We ran r²SCAN+rVV10 on KLuPo2 in R-3m and found that its formation energy relative to the convex hull is 0.0 meV atom⁻¹, its energy of cohesion is 3.88 eV per atom, its crystal density is 7.26 g/cm³ and its formation enthalpy with spin-orbit coupling is -1.178 eV per atom.

We ran DFT (r2SCAN) on BaTaAsO6 in P312 and found that its formation energy relative to the convex hull is 70 meV atom⁻¹, its energy of cohesion is 5.86 eV per atom, its crystal density is 6.14 g/cm³ and its formation enthalpy with spin-orbit coupling is -2.537 eV per atom.

We ran r²SCAN+U on the potassium copper cobalt oxide KCuCo3O8 in C2/m (remark: One compound that might be among its lowest competing phases, Cu5Co19O32 (structure by analogy, space group R3m, with 56 atoms in its primitive cell), went uncalculated, so the energy above the hull may be too low) and found that its formation energy relative to the convex hull is 68 meV atom⁻¹.

We ran DFT (r2SCAN) on the cesium rubidium scandium fluoride Cs2RbScF6 in Fm-3m and found that its formation energy relative to the convex hull is 0.0 meV atom⁻¹, its energy of cohesion is 4.71 eV per atom and its crystal density is 4.12 g/cm³.

We ran DFT (r2SCAN) on Sr2(O2)F2 in C2/m and found that its formation energy relative to the convex hull is 22 meV atom⁻¹, its energy of cohesion is 4.98 eV per atom and its crystal density is 4.38 g/cm³.

When the lithium silver copper bromide Li2AgCuBr4 in Pmn21 is calculated with r²SCAN+rVV10, the formation energy relative to the convex hull is 43 meV atom⁻¹, the energy of cohesion is 3.08 eV per atom and the crystal density is 4.20 g/cm³.

When the actinium aluminum fluoride AcAlF6 in R-3m is calculated with DFT (r2SCAN), the formation energy relative to the convex hull is 0.0 meV atom⁻¹, the energy of cohesion is 5.77 eV per atom, the crystal density is 6.25 g/cm³ and the formation enthalpy with spin-orbit coupling is -4.220 eV per atom.

We ran DFT (r2SCAN) on the barium lanthanum gallium oxide BaLaGaO4 in P21/m and found that its formation energy relative to the convex hull is 96 meV atom⁻¹, its energy of cohesion is 5.78 eV per atom and its crystal density is 5.71 g/cm³.

When RbCeP2S6 in P21/c is calculated with r²SCAN+rVV10, the formation energy relative to the convex hull is 0.0 meV atom⁻¹, the energy of cohesion is 4.24 eV per atom and the crystal density is 3.23 g/cm³.

When CsZn2AsH2 in Cmcm is calculated with DFT (r2SCAN), the formation energy relative to the convex hull is 19 meV atom⁻¹, the energy of cohesion is 2.16 eV per atom and the crystal density is 4.19 g/cm³.

We ran DFT (r2SCAN) on RbV2O6H in C2/c and found that its formation energy relative to the convex hull is 81 meV atom⁻¹, its energy of cohesion is 5.18 eV per atom and its crystal density is 2.62 g/cm³.

We ran DFT (r2SCAN) on Ca5SiO4(PO4)2 in P212121 and found that its formation energy relative to the convex hull is 0.0 meV atom⁻¹, its energy of cohesion is 6.02 eV per atom and its crystal density is 3.07 g/cm³. As measured, Ca5SiO4(PO4)2 (silicocarnotite, Pnma) has a density of 3.084 g/cm³.

We ran r²SCAN+rVV10 on C12H11CdN5O6 in P-1 and found that its formation energy relative to the convex hull is 439 meV atom⁻¹, its energy of cohesion is 4.75 eV per atom and its crystal density is 2.01 g/cm³.

We ran r²SCAN+rVV10 on KGe3AsP2 in Pmc21 and found that its formation energy relative to the convex hull is 14 meV atom⁻¹, its energy of cohesion is 3.57 eV per atom and its crystal density is 3.66 g/cm³.

We ran DFT (r2SCAN) on Cs2RbAsO4 in Imm2 and found that its formation energy relative to the convex hull is 38 meV atom⁻¹, its energy of cohesion is 3.86 eV per atom and its crystal density is 4.37 g/cm³.

We ran r²SCAN+U on BiMn3(BO3)4 in C2 and found that its formation energy relative to the convex hull is 24 meV atom⁻¹, its crystal density is 4.93 g/cm³ and its formation enthalpy with spin-orbit coupling is -2.240 eV per atom.

When CaAc2HfO6 in P21/c is calculated with DFT (r2SCAN), the formation energy relative to the convex hull is 0.0 meV atom⁻¹, the energy of cohesion is 6.93 eV per atom, the crystal density is 8.41 g/cm³ and the formation enthalpy with spin-orbit coupling is -3.670 eV per atom.

We ran r²SCAN+U on BaCo(CO3)2 in P-1 and found that its formation energy relative to the convex hull is 26 meV atom⁻¹ and its crystal density is 4.22 g/cm³.

When Rb3TaCl2F6 in C2/m is calculated with DFT (r2SCAN), the formation energy relative to the convex hull is 57 meV atom⁻¹, the energy of cohesion is 4.54 eV per atom, the crystal density is 3.36 g/cm³ and the formation enthalpy with spin-orbit coupling is -3.032 eV per atom.

When ordered SrTe0.75S0.25 in P2/c is calculated with r²SCAN+rVV10, the formation energy relative to the convex hull is 38 meV atom⁻¹, the energy of cohesion is 4.41 eV per atom, the crystal density is 4.60 g/cm³ and the formation enthalpy with spin-orbit coupling is -2.108 eV per atom.

We ran DFT (r2SCAN) on ordered Hf0.5Ti0.5O2 in Cmmm and found that its formation energy relative to the convex hull is 61 meV atom⁻¹, its energy of cohesion is 7.24 eV per atom, its crystal density is 7.01 g/cm³ and its formation enthalpy with spin-orbit coupling is -3.502 eV per atom. Measurements on HfTiO4 (Pbcn) find a density of 7.21 g/cm³. Measurements on HfTiO4 (orthorhombic alpha-PbO2 type, disordered, Pbcn) find a formation enthalpy of -2034 kJ/mol (powder, 298 K, oxide-melt solution calorimetry with tabulated oxide enthalpies).

When the rubidium neodymium terbium sulfide Rb2NdTbS4 in P2/m is calculated with r²SCAN+rVV10 (remark: 4f levels left out), the formation energy relative to the convex hull is 4 meV atom⁻¹ and the crystal density is 4.45 g/cm³.

When Na3Y(BO3)2 in P21/c is calculated with DFT (r2SCAN), the formation energy relative to the convex hull is 0.0 meV atom⁻¹, the energy of cohesion is 5.76 eV per atom and the crystal density is 3.15 g/cm³.

When Ca2AsP in P-6m2 is calculated with r²SCAN+rVV10, the formation energy relative to the convex hull is 34 meV atom⁻¹, the energy of cohesion is 4.02 eV per atom and the crystal density is 3.09 g/cm³.